First-principles data

## HfTi3N2 [P4mm]
PBEsol results
density of states within about 0.2 eV of the Fermi level: 0.498 states/eV per atom
shear modulus (Hill average): 117.4 GPa
Young's modulus (Hill average): 294.1 GPa
elastic constant C11: 358.8 GPa
elastic constant C12: 140.8 GPa
elastic constant C13: 124.7 GPa

## NiO [Pm-3m]
PBEsol+U results
remark: not the ground state
density of states within about 0.2 eV of the Fermi level: 1.059 states/eV per atom
mean Fermi velocity: 2.112 10⁵ m/s
spin polarisation near the Fermi level: -100 %
largest spin moment on one atom: 1.596 μB
experiment: NiO (Fm-3m): ordered moment = 1.698 μB (for Ni, 300 K, neutron powder diffraction)

## Al1 Ta2 V3 [No. 123], fixed V3W2Al cell
r2SCAN results
density of states within about 0.2 eV of the Fermi level: 0.907 states/eV per atom
shear modulus (Hill average): 66.43 GPa
Young's modulus (Hill average): 180.9 GPa
elastic constant C11: 304.0 GPa
elastic constant C12: 204.8 GPa
elastic constant C13: 155.9 GPa

## L12 MnNi3 [Pm-3m], -2% uniaxial strain along [110]
r2SCAN results
density of states within about 0.2 eV of the Fermi level: 0.481 states/eV per atom
mean Fermi velocity: 4.630 10⁵ m/s
spin polarisation near the Fermi level: -23.67 %
largest spin moment on one atom: 3.594 μB
energy relative to the unstrained cell: 4.186 meV/atom
uniaxial stress, positive in tension: -6.175 GPa
experiment: unstrained MnNi3 (Pm-3m): ordered moment = 3.18 μB (for Mn, ordered alloy, average Mn moment)

## D019 WIr3 [No. 194], (11-20) biaxial strain, ε = +1.6%
r2SCAN results
density of states within about 0.2 eV of the Fermi level: 0.540 states/eV per atom
energy relative to the unstrained cell: 17.44 meV/atom
mean in-plane stress, positive in tension: 11.73 GPa

## Ti1 Y8(100) surface [No. 139], 10.4 Å thick layer
r2SCAN+D3(BJ)-ATM+SOC results
density of states within about 0.2 eV of the Fermi level: 1.773 states/eV per atom

## In2 Rh1 [No. 225]
r2SCAN results
density of states within about 0.2 eV of the Fermi level: 0.495 states/eV per atom
mean Fermi velocity: 8.875 10⁵ m/s
shear modulus (Hill average): 31.44 GPa
Young's modulus (Hill average): 85.88 GPa
elastic constant C11: 148.4 GPa
elastic constant C12: 86.01 GPa

## Al3 Ga1 La1(100) surface [No. 107], 4.3 Å thick layer
r2SCAN+rVV10+SOC results
remark: doubtful
density of states within about 0.2 eV of the Fermi level: 0.619 states/eV per atom

## Cu1 Ru2 Ta1 [No. 225]
SCAN results
density of states within about 0.2 eV of the Fermi level: 1.304 states/eV per atom
mean Fermi velocity: 2.942 10⁵ m/s

## Ru3 V2 Y1 [No. 123], at 9 GPa
r2SCAN results
remark: doubtful: the average over energy may be far from the value at the Fermi level itself, and can even change the other way
density of states within about 0.2 eV of the Fermi level: 0.781 states/eV per atom

## rock-salt yttrium monoselenide
r2SCAN results
density of states within about 0.2 eV of the Fermi level: 0.488 states/eV per atom
mean Fermi velocity: 8.616 10⁵ m/s
shear modulus (Hill average): 36.68 GPa
Young's modulus (Hill average): 96.22 GPa
elastic constant C11: 209.5 GPa
elastic constant C12: 22.86 GPa

## Au3 Cu1 Hf2 [No. 99]
HSE06 results
density of states within about 0.2 eV of the Fermi level: 0.330 states/eV per atom

## TaNb6 [I4/mmm], +2.4% biaxial strain in the (001) plane
HSE06 results
remark: doubtful: the k-mesh, or the interpolation on it, may be too coarse
density of states within about 0.2 eV of the Fermi level: 1.214 states/eV per atom

## Pb2 Se3 [No. 167], (0001) biaxial strain, ε = +1%
r2SCAN+rVV10 results
density of states within about 0.2 eV of the Fermi level: 0.807 states/eV per atom
energy relative to the unstrained cell: 0.768 meV/atom
mean in-plane stress, positive in tension: 0.441 GPa

## Fe4 Ge1 Si3 Y2 [No. 38]
SCAN results
density of states within about 0.2 eV of the Fermi level: 0.805 states/eV per atom

## Cu1 Ti1 Zr1, (110) slab, ~9 Å thick, outermost Cu replaced by Au
HISS results
density of states within about 0.2 eV of the Fermi level: 0.464 states/eV per atom
spin polarisation near the Fermi level: 12.51 %
largest spin moment on one atom: 1.346 μB